Calculated properties

compound	symmetry	case	method	remark	result	observed
A15 niobium-germanium	-	-	SG4	-	formation energy from the elements -0.37 eV per atom	-
RbLiInBr3	No. 11	-	r2SCAN+rVV10 shifted to the HSE06 gap	-	photon energy at which the direct absorption coefficient reaches 1 μm⁻¹ 4.01 eV; calculated E_onset − E_g 0.27 eV; photon energy at which the direct absorption coefficient reaches 10 μm⁻¹ 4.19 eV; α_direct at λ = 589 nm 0.00 per μm; photovoltaic efficiency limit of a 0.5 μm film from direct optical transitions 0.1 %	-
NaLa2AgSe4	No. 10	-	hybrid DFT (HSE06)	-	calculated electronic band gap 2.45 eV	-
Li5ScCl8	No. 65	-	DFT (r2SCAN)	-	ΔE_hull 3 meV atom⁻¹; cohesion energy 3.77 eV per atom; calculated density 2.19 g/cm3	-
silicon lanthanum oxynitride glass (Si0.76La0.24O0.481N0.933)	-	-	DFT (r2SCAN)	a learned potential made the glass	ε(0) 13.016	-
Mn2CoAl	No. 216	under biaxial strain of -3% in the (110) plane	PET-OMat-S+D3(BJ) (machine-learned potential)	-	V/N 10.8 Å³ per atom	-
Ni3Pd	No. 139	constrained to the Pt3Pd lattice	hybrid DFT (HSE06)	-	net spin moment 0.85 μB/atom	unstrained Ni0.75Pd0.25 (alloy, Fm-3m): saturation moment per atom = 0.59 μB
FePd3	No. 59	-	DFT (r2SCAN)	-	average Bader volume of Fe 10.8 Å³; average Bader volume of Pd 15.6 Å³	-
Ca3Cu2Zn2Si4	Immm	-	DFT (r2SCAN)	-	absorption cross section per particle volume (C_abs/V) for a small sphere immersed in water, 400 to 700 nm 13 μm²/μm³; absorption cross section per particle volume (C_abs/V) for a small sphere immersed in water, 700 to 1350 nm 9.0 μm²/μm³	-
Ba3Ga2Si3	No. 63	-	DFT (r2SCAN)	-	interband part of Im ε(ω) at a photon energy of 0.5 eV 23; interband part of Im ε(ω) at a photon energy of 0.75 eV 19; interband part of Im ε(ω) at a photon energy of 1 eV 14; interband part of Im ε(ω) at a photon energy of 1.25 eV 14; interband part of Im ε(ω) at a photon energy of 1.5 eV 14; interband part of Im ε(ω) at a photon energy of 2 eV 17	-
NbIr2	Cmcm	on the lattice of CrIr2	DFT (LDA)	-	DOS near E_F (about ±0.2 eV) 0.715 states/eV per atom	-
Li8Sr8Mg2Ga8Al13SiN31	No. 1	-	DFT (r2SCAN)	-	shear modulus μ 82 GPa; Young's modulus (Y) 202 GPa	-